When ZnTl2RbBr5 in I4/mcm is calculated with r2SCAN shifted to the HSE06 gap + SOC, the long-wavelength refractive index is 2.06, the clamped-ion dielectric permittivity ε(∞) is 4.25, the index of refraction n for 589 nm light is 2.15, the zero-frequency electronic birefringence Δn(0) is 0.042, the birefringence at 589 nm is 0.059 and the νd is 15.
When Zn2Ge2AsP2Sb in P1 is calculated with HSE06 (remark: doubtful: it includes the strain energy of another functional's geometry), the heat of formation is -0.18 eV atom⁻¹.
When CuN2H6Br in C2/c is calculated with r2SCAN+rVV10, the Cu-site Vzz is -12.7 ×10²¹ V/m², the asymmetry parameter η of the Cu EFG tensor is 0.23, the magnitude of CQ(Cu) is 67.5 MHz, the highest zero-field quadrupole resonance frequency of the Cu nuclei is 34.0 MHz, the N-site Vzz is -4.34 ×10²¹ V/m² and the asymmetry parameter η of the N EFG tensor is 0.11.
When amorphous Ge34As32Te34 is calculated with r2SCAN with HSE06's shift (remark: a learned potential made the glass; this method failed a lab check: Tauc gap, between like materials), the calculated band gap energy by the Tauc method is 0.561 eV.
We ran HSE06 + SOC on InCu4Sc in F-43m and found that its intrinsic Seebeck coefficient at 300 K is 20 μV K⁻¹, its intrinsic Seebeck coefficient at 600 K is 29 μV K⁻¹ and its intrinsic Seebeck coefficient at 900 K is 33 μV K⁻¹.
When InNb2C in R-3m is calculated with r²SCAN, the electron occupation of the 4d subshell per niobium atom is 4.1, the occupied Nb 4d band center relative to the Fermi level is -3.17 eV, the electron occupation of the 5s subshell per indium atom is 1.1, the occupied In 5s band center relative to the Fermi level is -6.08 eV, the electron occupation of the 5p subshell per indium atom is 2.2 and the occupied In 5p band center relative to the Fermi level is -3.33 eV.
Experiment gives TeO2 (Pbca) a = 5.464, b = 5.607, c = 12.035 Å (diffraction, on the paper's own axes). Experiment gives unstrained TeO2 (tellurite, Pbca) a density of 5.9 g/cm³ (specific gravity of mineral). When β-TeO2 in Pbca (under uniaxial strain of +0.8% in the [001] direction) is calculated with HSE06+D3, the lattice constant a is 5.443 Å, the lattice parameter b is 5.590 Å, the c-axis lattice parameter is 12.45 Å, the density is 5.598 g/cm3, the mean nearest-neighbour distance is 1.892 Å and the shortest bond length from O to its first coordination sphere is 1.889 Å.
When InSc2Hf in P4/mmm is calculated with PBEsol, the min. optical phonon freq. at Γ (imag. as negative) is 93.50 cm-1, the ab-plane electron-phonon resistivity at 300 K is 31.82 uOhm cm, the e-ph resistivity at 300 K (I ∥ c) is 70.98 uOhm cm, the e-ph coupling constant is 0.448 and the electron mean free path λ (300 K) is 3.914 nm.
We ran r2SCAN+rVV10 on tetragonal HfSiS (001) grown on β-BaCu4S3 (021) and found that its shortest nearest-neighbor distance across the interface is 2.29 Å and its interfacial dipole energy is 0.405 eV.
When Pd7Ti3 in C2/m is calculated with r²SCAN, the average partial charge on titanium by Bader partitioning is 1.51 e and the average partial charge on palladium by Bader partitioning is -0.65 e.
When Nb3Ta3As3Sb2P in C2 (-0.75% biaxial strain parallel to (001)) is calculated with r²SCAN, the min. optical phonon freq. at Γ (imag. as negative) is 84.47 cm-1.
When MoTi3Si2 in Fmm2 is calculated with PET-MAD-S 1.6 (machine-learned potential), the bulk modulus is 145 GPa.
When RuNbSi in P-6m2 is calculated with HSE06, the min. optical phonon freq. at Γ (imag. as negative) is 134.7 cm-1.
When tetragonal Mn2MgO4 is calculated with r2SCAN+U, the phonon cutoff frequency is 722 cm-1, the maximum longitudinal phonon frequency at the Gamma point is 722 cm-1, the average phonon frequency ⟨ω⟩ is 385 cm-1, the Debye characteristic temperature from the first moment of the phonon spectrum is 738 K, the maximum phonon gap width Δω_max is 0 cm-1 and the E_ZPE is 71.5 meV per atom.
We ran r²SCAN on Al4Au4Ba3 in Cmcm and found that its heat of formation is -0.69 eV atom⁻¹.
When the (100) surface of CaSnF6 in Fm-3m (ending in F over CaSnF4, from the bulk band edges) is calculated with HSE06, the surface ionization potential (IP) is 11.66 eV.